KLaTe2 [R-3m]; r²SCAN+rVV10; incompressibility: 29 GPa
Fm-3m Au(100)/P4/nmm BiOBr(001) stack; r²SCAN+rVV10 (remark: this method failed a lab check: work of separation); work per unit area to separate the interface into two free surfaces: 0.422 J/m^2
Sr3CdPtO6 [R-3c, #167]; r2SCAN (remark: without LO-TO splitting); maximum zone-center phonon frequency (no LO-TO splitting): 594 cm^-1
Co4PtGa5 [P4/mmm, #123]; r2SCAN; max. atomic moment: 0.94 μB; net magnetization: 0.00 T; magnitude of the spin polarisation of the Fermi-level density of states: 0.00 %
Sr3Ca3SnS8 [R-3m, #166]; r²SCAN+rVV10 shifted to the HSE06 gap; long-wavelength refractive index: 2.16; high-frequency dielectric constant: 4.67; refractive index n (λ = 589 nm): 2.32; birefringence in the long-wavelength limit: 0.005; birefringence at 589 nm: 0.014; direct optical absorption onset E_onset at 1 μm⁻¹: 2.18 eV
SrCa2Rh [Pnma, #62]; r2SCAN; average net Bader charge per Sr atom: 1.04 e; average net Bader charge per Ca atom: 1.03 e; average net Bader charge per Rh atom: -3.09 e
Co(BC4N4)2·2H2O [C2, #5]; r²SCAN+rVV10; local magnetic moment on Co: 2.59 μB
MnPd12Bi3 [Im-3m, #229]; r2SCAN; incompressibility: 148 GPa
Nb5Ru6Cu [Immm, #71]; r2SCAN; real part ε1 of the complex permittivity for 633 nm light: 14; imaginary part of the dielectric function at 633 nm: 34
V3Si deposited on InAlAs2(110); r2SCAN; interface energy: 1.00 J/m^2
Y3IrAg2In3 [P-62m, #189]; r2SCAN; ε2 at 3 eV excluding the intraband (Drude) term: 8.2; ε2 at 5 eV excluding the intraband (Drude) term: 6.9
Mo2As2P [Cm, #8]; PBEsol; atomic volume: 16.6 A^3/atom
KB4C2N3 [Amm2, #38]; r2SCAN; incompressibility: 94 GPa
Zn3MnO4 [P3m1, #156]; r²SCAN+U; shear modulus: 37 GPa; E-modulus: 101 GPa
Cs2CdSnI6 [Fm-3m, #225]; PBEsol; incompressibility: 21 GPa
Zr4SiC2 [Cmcm, #63]; r2SCAN; N_4d(EF) of Zr in states/(eV·Zr atom): 0.60; N_3p(EF) of Si in states/(eV·Si atom): 0.21; N_2p(EF) of C in states/(eV·C atom): 0.12
BaCoGa3 [Pm-3m, #221]; r2SCAN; magnitude of the Ga quadrupole coupling constant: 65.9 MHz; highest zero-field quadrupole resonance frequency of the Ga nuclei: 32.9 MHz
amorphous hafnium aluminum titanium niobium oxide (Hf0.3Al0.29Ti0.22Nb0.19O1.95); r2SCAN (remark: a learned potential made the glass); static relative permittivity εr: 17.523
GdRhPt [Imma, #74]; r2SCAN; DOS at EF: 0.76 per eV per atom
CaMg2OsH8 [P-3m1, #164]; r2SCAN; NN Os–H separation: 1.69 angstrom; NN Mg–H separation: 1.89 angstrom; NN Ca–H separation: 2.51 angstrom
Ga8SbAs7 [F-43m]; r2SCAN; electron–LO-phonon coupling constant αe: 0.045; electron polaron stabilization energy: 1.5 meV; electron polaron effective mass: 0.044 m_e; hole Fröhlich parameter αh: 0.124; hole-polaron binding energy Eb: 4.3 meV; effective mass of the hole polaron: 0.38 m_e
Y2Mo4O15 [P21/c, #14]; LDA; atomic volume: 15.1 A^3/atom [measured: volume = 15.79 Å³/atom (293 K, diffraction)]
(111)-oriented MgPd2Cu surface [Fm-3m, #225], terminated by half a layer of Pd, with Cu beneath and, on the other side, terminated by half a layer of Pd, with Mg beneath; r2SCAN; average surface formation energy: 1.72 J/m^2; mean tensile surface stress τ (in-plane average): 1.1 N/m
LaTiAsO2 [Cmcm, #63], temp. 600 K; r2SCAN (remark: metallic, and in good metals electrons carry most of the heat; the lattice part leaves out scattering by electrons, so may be too high); a-axis phonon thermal conductivity κph: 3.6 W/(m·K); κL,b: 3.4 W/(m·K); κL,c: 3.3 W/(m·K)